crystal, space group, system, theory, remark, result, observed
Br4I3Ir3Te, P3m1, -, r²SCAN, -, ρ 7.03 g/cc; decomposition energy (negative if stable) 28 meV atom⁻¹; atomisation energy per atom 3.28 eV/atom, -
TaTe, P4/nmm, -, r2SCAN+rVV10, -, magnetic moment 0.00 Bohr magnetons per atom, -
Ta2VWC2, P3m1, -, MACE-MPA-0 (machine-learned potential), without LO-TO splitting, highest Γ-point phonon frequency 604 1/cm, -
Na7Cu4As4, Pm, -, r²SCAN, -, ρ 3.63 g/cc; decomposition energy (negative if stable) 63 meV atom⁻¹; atomisation energy per atom 2.70 eV/atom; total DOS at the Fermi energy 0.34 per eV per atom, -
CdO3Se, Pnma, "Sb-for-Se substitution, 25% Sb", PBEsol+D3(BJ), -, net spin magnetisation per cell 1 μ_B; largest single-site spin moment (m_max) 0.207 μ_B, -
rock salt CTa, Fm-3m, at 2.5 GPa, LDA, -, K0 370 GPa, "CTa (rock salt, Fm-3m) at ambient pressure: bulk modulus = 283 GPa (single crystal, from measured single-crystal elastic constants)"
Ru, Fm-3m, -, EAM (force field), -, polycrystalline shear modulus in the Voigt-Reuss-Hill approximation 208.9 GPa; Hill Young's modulus EH 516.4 GPa; energy relative to hcp 152.2 meV atom⁻¹; Poisson's ratio (Hill) 0.236; polycrystalline P-wave velocity 7.181 km/s; S-wave velocity of the polycrystalline material 4.221 km/s, "Ru (P63/mmc): shear modulus = 172.7 GPa, Young's modulus = 430 GPa, longitudinal speed of sound = 6.78 km/s (single crystal, 295 K), transverse speed of sound = 3668 m/s (polycrystal, 293 K); Ru (hcp, P63/mmc): Poisson's ratio = 0.25 (298 K, annealed)"
AlSb, F-43m, at 4 GPa, GW (G0W0 from PBE), -, calculated Eg^dir 2.855 eV, AlSb (F-43m) at ambient pressure: smallest direct gap = 2.3 eV
SrPtAl, Pnma, -, r²SCAN, -, ρ 7.55 g/cc; atomisation energy per atom 4.58 eV/atom; total DOS at the Fermi energy 0.48 per eV per atom, -
SSeSr2, P4/mmm, -, PBE, -, polycrystalline shear modulus in the Voigt-Reuss-Hill approximation 29.51 GPa; Hill Young's modulus EH 72.51 GPa; maximum zone-centre vibrational frequency of the computational cell 177.8 1/cm; mixing energy relative to SrS and SrSe in the Fm-3m structure 14.43 meV atom⁻¹; Poisson's ratio (Hill) 0.229; polycrystalline P-wave velocity 4.564 km/s, -
α-B6O, -, -1% biaxial strain in the (0001) plane, PBEsol, -, "lowest Γ-point phonon frequency excluding acoustic modes (imaginary reported as negative) 371.9 1/cm; directionally averaged lattice thermal conductivity κL at 300 K 260.6 W/mK; lattice thermal conductivity perpendicular to the c axis at 300 K 289.8 W/mK; κL along the c axis at 300 K 202.2 W/mK; mean phonon thermal conductivity κph at 300 K, excluding phonon-isotope scattering 299.4 W/mK", -
Au3CsS2, P-3m1, -, PBEsol, -, E_f -0.46 eV/atom, -
BePb4SSe4, I4mm, -, PBE, -, volume per atom 27.9 Å³/atom, -
Au, -, -, PBEsol, -, ρ 19.30 g/cc; average nearest-neighbour interatomic distance 2.883 Å; unit-cell parameter a 4.077 Å; average nearest-neighbor distance at the 12-coordinate Au site 2.883 Å, "density = 19.32 g/cm³ (fcc, 273 K), a = 4.07 Å (cubic)"
InScO3, P3m1, -, WC, -, lowest Γ-point phonon frequency excluding acoustic modes (imaginary reported as negative) 135.1 1/cm, -
AsHgPTh, P3m1, -, HSE06, -, volume per atom 27.2 Å³/atom, -
Br5CuHg2, Cm, -, HSE06, -, calculated Eg 0.91 eV, -
AlN2Sc, P4/mmm, -, PBE, -, calculated Eg 0.73 eV, -
I4NaO12Y, Cc, -, r2SCAN+rVV10, -, ρ 5.05 g/cc; decomposition energy (negative if stable) -6 meV atom⁻¹; atomisation energy per atom 3.63 eV/atom, -
HfTa, Cmme, -, r2SCAN+rVV10, -, volume per atom 19.8 Å³/atom, -
P4PdS5, P21/m, -, r2SCAN+rVV10, -, E_f -0.20 eV/atom, -
Ba2BrCuO2, R-3m, -, optB86b-vdW, -, magnetic moment 0.00 Bohr magnetons per atom, -
AgAlPo2, I-42d, -, HSE06, -, E_f -0.28 eV/atom, -
In2SSe, P-3m1, "two-dimensional (2D) nanosheet, 3 layers", PBE+D3(BJ)-ATM, -, cleavage energy Ecl 0.26 J/m2, -